cubic MgNbIrZn [F$\bar{4}$3m, cubic] was studied in SevenNet-0 (machine-learned potential), where its formation energy equals -0.31 eV per atom.
Within PBEsol, TaNbV2C2 [P3m1] is found to have a formation energy of -0.52 eV per atom.
Within r2SCAN, tetragonal Pd$_{4}$Ag$_{3}$Zn [P4/mmm, tetragonal] is found to have a formation energy of -0.22 eV per atom.
trigonal CoNi$_{7}$Cu$_{4}$ [P$\bar{3}$m1, trigonal] was studied in r2SCAN, where its formation energy equals 0.03 eV per atom.
monoclinic Tl3RhPa2Se6 [C2/m, No. 12] was studied in r2SCAN+rVV10, where its formation energy equals -1.04 eV per atom.
trigonal ordered ZrS$_{1.5}$Se$_{0.5}$ [P$\bar{3}$m1, trigonal] was studied in r2SCAN+D3(BJ), where its formation energy equals -1.80 eV per atom.
Within r2SCAN+rVV10, rhombohedral ordered In$_{0.75}$Ga$_{0.25}$Te [R3m, rhombohedral] is found to have a formation energy of -0.42 eV per atom.
tetragonal Fe$_{3}$NiAl$_{4}$ [P4/mmm, tetragonal] was studied in r2SCAN, where its formation energy equals -0.33 eV per atom.
W5Mo7 [C2/m] was studied in r2SCAN, where its formation energy equals 0.00 eV per atom.
Experiment gives NdB4 (P4/mbm) a formation enthalpy of -266 kJ/mol (at 298 K). tetragonal NdB$_{4}$ [P4/mbm, tetragonal] was studied in SCAN, where its formation energy equals -0.60 eV per atom.
cubic PdCuZnAl [F$\bar{4}$3m, cubic] was studied in r2SCAN, where its formation energy equals -0.46 eV per atom.
monoclinic Cs$_{2}$MgS$_{3}$ [C2/m, monoclinic] was studied in r2SCAN+rVV10, where its formation energy equals -1.31 eV per atom.